Calculated properties

Formula & Symmetry & Case & measured & Theory & Remark & Result \\
\hline
trigonal ordered In0.5Al0.5Sb & P3m1 & under biaxial strain of -2.25% in the (0001) plane & - & r2SCAN & - & lowest q = 0 optical phonon frequency ν_opt (minus sign if imaginary) 39.17 1/cm; direction-averaged lattice contribution to the thermal conductivity at 300 K 15.76 W/m·K; lattice contribution to the thermal conductivity normal to the c axis at 300 K 16.90 W/m·K; c-axis lattice thermal conductivity at 300 K 13.49 W/m·K; orientation-averaged phonon thermal conductivity at 300 K for isotopically pure material 15.90 W/m·K \\
monoclinic Cu5Co & P2/m & lattice fixed to that of AlCu5 & - & PBEsol+DMFT & - & largest local d moment surviving at long times in the paramagnet 1.310 Bohr magnetons; largest instantaneous d-shell moment m_inst 1.721 Bohr magnetons; mass enhancement factor 3.887 \\
rhombohedral P2TeSe6 & R3 & 300 K & - & r2SCAN+rVV10 & - & phononic part of the thermal conductivity 1.0 W/m·K; lattice thermal conductivity without isotope scattering 1.0 W/m·K; κ_ph with boundary scattering for 100 nm grains 0.81 W/m·K; lattice heat diffusivity 0.72 mm²/s; constant-volume heat capacity 1.42 MJ/(m³ K); heat-capacity-weighted anharmonic phonon linewidth as a percentage of frequency 2.1 \\
tetragonal Bi2Sr5OS & P4/mmm & - & - & r2SCAN+rVV10 & - & linear pressure coefficient of E_g -42.8 meV/GPa; theoretical bandgap volume deformation potential α_V 1.88 eV; theoretical logarithmic volume derivative of the minimum direct bandgap 1.88 eV; B 43.9 GPa \\
stishovite (SiO2) & P42/mnm & - & optical gap 8.75 eV (single crystal, 290 K, optical absorption threshold) & r2SCAN & - & theoretical band-gap energy 6.50 eV \\
V4NbB4 & I4/m & on the lattice of V4NbC4 & - & PBEsol & without LO-TO splitting & top zone-centre optical mode 750 1/cm \\
spinel Rh2MgO4 & - & temperature: 300, mass of: Mg, mass: 65.4 & - & Boltzmann equation in r2SCAN, with Mg's mass set to 65.4 & - & r2SCAN Boltzmann-transport lattice thermal conductivity κ_lat at 300 K, averaged over x, y and z, with the mass of one element artificially changed 49.49 W/m·K; phonon thermal conductivity κ_ph in the highest-κ direction at 300 K, from the Boltzmann equation with r2SCAN and a modified mass for one element 49.49 W/m·K; r2SCAN BTE phonon thermal conductivity κ_ph in the direction of poorest heat conduction at 300 K, with one element assigned a different mass 49.49 W/m·K; ratio of maximum to minimum directional lattice thermal conductivity at 300 K from the Boltzmann transport equation with r2SCAN and an altered atomic mass for one element 1.00; isotopically pure average lattice thermal conductivity at 300 K (r2SCAN, BTE, one element's mass changed) 52.90 W/m·K; average phonon linewidth-to-frequency ratio at 300 K from the r2SCAN Boltzmann transport equation with the mass of one element modified 0.32 % \\
monoclinic C32H28CaO14PbS4 & C2/m & - & - & r2SCAN+rVV10 & - & theoretical monolayer bandgap E_g 2.97 eV; theoretical minimum direct band gap of the monolayer 2.99 eV; theoretical monolayer band gap with spin-orbit coupling 2.95 eV \\
cubic RuZrLiSb & F-43m & - & - & r2SCAN + spin-orbit coupling & - & VB spin splitting 0.00 meV; conduction-electron spin splitting 0.00 meV; coefficient α of the linear-in-k spin splitting in the conduction band 0.05 eV Å \\
rhombohedral PdSiF6 & R-3 & - & - & r2SCAN & - & magnetic moment 0.25 μB per atom \\
FeP2O7 & P-1 & - & - & r2SCAN+U & Some of its fitted couplings may be false, so none of these values can be relied on & Curie-Weiss temperature θ_CW -60 K \\
monoclinic Cr3KS5 & C2/m & 300 K & - & r2SCAN & - & frequency at 50% cumulative lattice thermal conductivity 73 1/cm; frequency at 90% cumulative lattice thermal conductivity 177 1/cm \\
La2Ru5Ga9 & I4/mmm & - & - & r2SCAN & - & Drude plasma frequency in the a direction 2.4 eV; ω_p (E ∥ c) 2.0 eV \\
Fm-3m ZrN(100) on Pm-3m YAg(100) & - & - & - & r2SCAN+rVV10 & - & work of separation W_sep 2.04 J m-2; smallest cross-interface atomic separation 2.55 Å; ΔΦ (film relative to the substrate) -1.23 eV \\
hexagonal GaCu2Ba & P63/mmc & - & - & r2SCAN & - & elastic stiffness constant C11 127 GPa; elastic stiffness constant C12 47.4 GPa; elastic stiffness constant C13 18.3 GPa; elastic stiffness constant C33 94.1 GPa; elastic stiffness constant C44 7.8 GPa \\
Ag2SbS3 & Imm2 & - & - & r2SCAN+SOC & - & cell volume per atom 24.1 Å³/atom \\